First-principles data

| Compound | Symmetry | experiment | Theory | Remark | Average volume per atom [Å³/atom] |
|---|---|---|---|---|---|
| ordered Ba0.5Sr1.5MgAs2 | Cm | - | MACE-MPA-0 (machine-learned potential) | - | 30.1 |
| ZnPt2Se3 | P-3m1 | - | DFT (r2SCAN) | - | 19.8 |
| BaLaAu2Sn2 | C2/m | - | DFT-PBEsol | - | 27.6 |
| Ce5Ir4 | Pnma | volume = 23.27 Å³/atom (diffraction) | DFT (r2SCAN) | - | 23.1 |
| Zr4Ta2In3N3 | C2/c | - | DFT (r2SCAN) | - | 16.6 |
| YCoC2 | Amm2 | - | DFT (LDA) | - | 11.4 |
| ordered Fe2As0.5P0.5 | Imma | - | SevenNet-l3i5 (machine-learned potential) | not the ground state | 12.1 |
| Heusler YCu2In | Fm-3m | volume = 17.98 Å³/atom (diffraction) | DFT (r2SCAN) | - | 17.9 |